First-principles data

Calculations on Cu<sub>4</sub>OI<sub>2</sub> (space group No. 121) with r2SCAN+rVV10 yield an average volume per atom of 20.5 Å³ per atom.

In experiments on unstrained Sr3Cr2O8 (R-3m), the volume is 13.89 Å³/atom (diffraction). Calculations on Sr<sub>3</sub>Cr<sub>2</sub>O<sub>8</sub> (space group No. 166) (uniaxial strain ∥ [0001]: +0.75%) with GGA-PBEsol yield an average volume per atom of 13.6 Å³ per atom.

Calculations on TaPtAl (space group Imma) with GGA-PBEsol yield an average volume per atom of 15.4 Å³ per atom.

Calculations on C<sub>8</sub>H<sub>2</sub>Ag<sub>5</sub>N<sub>5</sub>O<sub>9</sub> (space group No. 2) with r2SCAN+rVV10 yield an average volume per atom of 11.9 Å³ per atom.

In experiments on K2CuGa3Se6 (C2/c), the volume is 26.18 Å³/atom (293 K, diffraction). Calculations on K<sub>2</sub>CuGa<sub>3</sub>Se<sub>6</sub> (space group No. 15) with r2SCAN+rVV10 yield an average volume per atom of 25.8 Å³ per atom.

With GGA-PBEsol, we obtain for Ba<sub>3</sub>SrZn<sub>3</sub>H<sub>14</sub> (space group No. 157) an average volume per atom of 13.1 Å³ per atom.

Calculations on stannite Cu<sub>2</sub>HgSnS<sub>4</sub> (8 GPa) with PET-OMAD-S (machine-learned potential) yield an average volume per atom of 19.0 Å³ per atom.

With r2SCANh, we obtain for Ti<sub>2</sub>PoO<sub>6</sub> (space group No. 15) an average volume per atom of 11.4 Å³ per atom.

Calculations on Mn<sub>2</sub>Ru<sub>3</sub>Zn (space group No. 164) with GGA-PBEsol yield an average volume per atom of 12.8 Å³ per atom.

Calculations on La<sub>2</sub>Pd<sub>3</sub>Zn<sub>5</sub> (space group No. 72) with r²SCAN yield an average volume per atom of 19.3 Å³ per atom.

Calculations on Y<sub>2</sub>CuSe<sub>4</sub> (space group No. 11) with r²SCAN yield an average volume per atom of 22.5 Å³ per atom.

With r²SCAN, we obtain for PtAg<sub>3</sub> (space group No. 221) an average volume per atom of 16.6 Å³ per atom.

As measured, Fe3O4 (Fd-3m) has a volume of 10.53 Å³/atom (8 K, diffraction). With r2SCANh, we obtain for magnetite (Fe<sub>3</sub>O<sub>4</sub>) an average volume per atom of 10.5 Å³ per atom.

With LDA, we obtain for AlGaTe<sub>3</sub> (space group No. 9) an average volume per atom of 30.3 Å³ per atom.

As measured, CaCd2Sb2 (P-3m1) has a volume of 28.44 Å³/atom (diffraction). With PET-OMAD-S (machine-learned potential), we obtain for CaCd<sub>2</sub>Sb<sub>2</sub> (space group No. 164) an average volume per atom of 27.8 Å³ per atom.

With r²SCAN, we obtain for Tl<sub>2</sub>TiCl<sub>2</sub>F<sub>4</sub> (space group No. 12) an average volume per atom of 20.4 Å³ per atom.

Calculations on TiVO4 (space group C2/m) with r2SCAN+U yield an average volume per atom of 11.7 Å³ per atom.

With LDA, we obtain for Sn2ZrS4Te2 (space group P-3m1) (at 8 GPa) an average volume per atom of 20.7 Å³ per atom.

With GGA-PBEsol, we obtain for LaAuCu<sub>2</sub> (space group No. 160) an average volume per atom of 19.6 Å³ per atom.

Experimentally, GeV2O4F2 (Pnma) has a volume of 11.33 Å³/atom (diffraction). With r2SCAN+U, we obtain for GeV<sub>2</sub>O<sub>4</sub>F<sub>2</sub> (space group No. 62) an average volume per atom of 11.5 Å³ per atom.

With r²SCAN, we obtain for ScNbCo (space group No. 12) an average volume per atom of 17.1 Å³ per atom.

Calculations on La<sub>6</sub>Ni<sub>6</sub>P<sub>16</sub>S (space group No. 217) with r²SCAN yield an average volume per atom of 18.2 Å³ per atom.

Experiment gives K3Ta2AsSe11 (Cc) a volume of 27.78 Å³/atom (diffraction). With GGA-PBE, we obtain for K3Ta2AsSe11 (space group Cc) an average volume per atom of 30.1 Å³ per atom.

Calculations on SnGe3Si6 (space group Imm2) with GFN1-xTB (tight binding) yield an average volume per atom of 23.5 Å³ per atom.